DFT results

Crystal	Symmetry	Case	experiment	Functional	Cell volume per atom [Å3/atom]
rhombohedral Sn2USrS6	R3	-	-	r2SCAN+rVV10	26.6
FeB4O7	Cmcm	-	-	r2SCAN+U	7.7
orthorhombic CuK2Br2Cl	Cmcm	-	-	r2SCAN+rVV10	30.5
tetragonal Ta3Te	P4/nmm	-	-	rev-vdW-DF2	20.6
monoclinic Hf12HgCa7O32	Cm	-	-	r²SCAN	14.1
tetragonal Fe5W3	P4/mmm	under an applied pressure of 1.5 GPa	-	MACE-MPA-0 (machine-learned potential)	12.9
trigonal Sn4CuNi2Co	P3m1	-	-	r²SCAN	17.3
orthorhombic Ca2SnO4 (dicalcium stannate)	Pbam	(100) biaxial strain, ε = +2%	unstrained Ca2SnO4 (Pbam): volume 13.02 Å³/atom (diffraction)	r²SCAN	13.5
Ba3Ga4Ge2	C2/m	+0.75% biaxial strain in the (001) plane	-	r²SCAN	28.4
hexagonal MnZr5Sb3	P-62m	-	-	r²SCAN	21.2
monoclinic Sc4AsP2Se	P2/m	-	-	r²SCAN	19.6
orthorhombic MoCrAs2	Pmc21	under an applied pressure of 4 GPa	-	GGA-PBEsol	14.4
Ni7Pd2	P-31m	-	-	GGA-PBEsol	11.5
tetragonal SnIrCa	P4/nmm	under an applied pressure of 3 GPa	-	AM05	21.7
RbTlGa2Br8	R-3	-	-	r2SCAN+rVV10	34.1
tetragonal Cu2YLaO2Te2	P4mm	-	-	r²SCAN	19.6
orthorhombic Os5Mn3	Cmmm	-	-	r²SCAN	13.6
delafossite copper indium oxide	-	-	volume 13.60 Å³/atom (diffraction)	r2SCAN+U	13.7
rhombohedral CoCu7SrBa7O24	R3m	-	-	r²SCAN	12.2
orthorhombic Zn4CaSr	Imm2	-	-	r²SCAN	22.0
orthorhombic InNa2O2F	Pmmn	-	-	r²SCAN	12.2
orthorhombic SnTi3O8	Cmmm	-	-	r²SCAN	10.8
hexagonal ZrCl2 (zirconium(II) chloride)	P63/mmc	-	ZrCl2 (R3m): volume 21.33 Å³/atom (diffraction)	r2SCAN+rVV10	21.4
monoclinic AuSb3Se3	P21/m	-	-	r2SCAN+rVV10	26.1